First-principles data

r2SCAN gives tetragonal LiTmS2 (No. 123) (remark: 4f moments left out) a total magnetic moment per atom of 0.00 μB per atom.

r2SCAN gives cubic ZrMnCoRh (No. 216) a total magnetic moment per atom of 1.28 μB per atom.

r²SCAN+rVV10 gives rhombohedral Cs2NaP (No. 160) a total magnetic moment per atom of 0.00 μB per atom.

r2SCAN predicts that trigonal Zr3O (No. 162) has a total magnetic moment per atom of 0.00 μB per atom.

r²SCAN+rVV10 gives CuBe (Pm-3m) a total magnetic moment per atom of 0.00 μB per atom.

r2SCAN gives tetragonal CuBO2 (No. 122) a total magnetic moment per atom of 0.00 μB per atom.

r2SCAN predicts that cubic AgTe3 (No. 229) has a total magnetic moment per atom of 0.00 μB per atom.

r²SCAN+rVV10 gives alpha-quartz SiO2 (P3221) a total magnetic moment per atom of 0.00 μB per atom.

r2SCAN predicts that orthorhombic Ba2AgAu (No. 38) has a total magnetic moment per atom of 0.00 μB per atom.

PBEsol predicts that tetragonal Rb2Nb4O5F2 (No. 139) has a total magnetic moment per atom of 0.00 μB per atom.

In the lab, MnFeCoSi (F-43m) shows a saturation moment per atom of 1.025 μB (5 K, SQUID magnetometry). r2SCAN predicts that MnFeCoSi (F-43m) has a total magnetic moment per atom of 1.00 μB per atom.

PBE predicts that α-V3S has a total magnetic moment per atom of 0.00 μB per atom.